Computed values

| compound | symmetry | case | method | volume [Å³ per atom] | expt. |
|---|---|---|---|---|---|
| gamma-TiAl | P4/mmm | at 2 GPa | LDA | 15.1 | - |
| luzonite Cu3AsS4 | - | - | PET-MAD-S 1.6 (machine-learned potential) | 18.2 | Cu3AsS4 (Pmn21): volume 18.27 Å³/atom (diffraction) |
| hexagonal ZrIrGa | P-62m | - | PBE | 17.4 | - |
| fluorite-type PtSn2 | - | uniaxial strain ε = +1.5% along [111] | MACE-MPA-0 (machine-learned potential) | 23.6 | unstrained PtSn2 (Fm-3m): volume 22.19 Å³/atom (diffraction) |
| monoclinic BSeBr | Cc | - | r²SCAN+D4 | 26.0 | - |
| hexagonal YScAu2Si2 | P-6m2 | - | r2SCAN | 18.9 | - |
| orthorhombic CaGdIr2H4 | Amm2 | - | r2SCAN | 12.7 | - |
| tetragonal IrBe2 | P4/nmm | - | r2SCAN | 10.0 | - |
| orthorhombic PdGeS | Pbca | - | r2SCAN | 17.5 | - |
| orthorhombic WAl2 | Cmcm | - | PBE | 15.3 | - |
| monoclinic K2Ti3O7 | P21/m | - | r²SCAN+rVV10 | 13.2 | - |
| CsCl-type RuAl | - | - | PBE | 13.6 | volume 13.39 Å³/atom (diffraction) |
| orthorhombic Ba2ZnSe3 | Cmc21 | - | r²SCAN+rVV10 | 29.8 | - |
| W | Im-3m | -1% biaxial strain in the (111) plane | PBEsol | 15.5 | unstrained W (Im-3m): volume 15.85 Å³/atom (diffraction) |
| tetragonal Lu4YNiCu2 | P4/mmm | - | r2SCAN | 21.7 | - |
| orthorhombic LiAcSiS4 | Ama2 | - | HSEsol | 22.5 | - |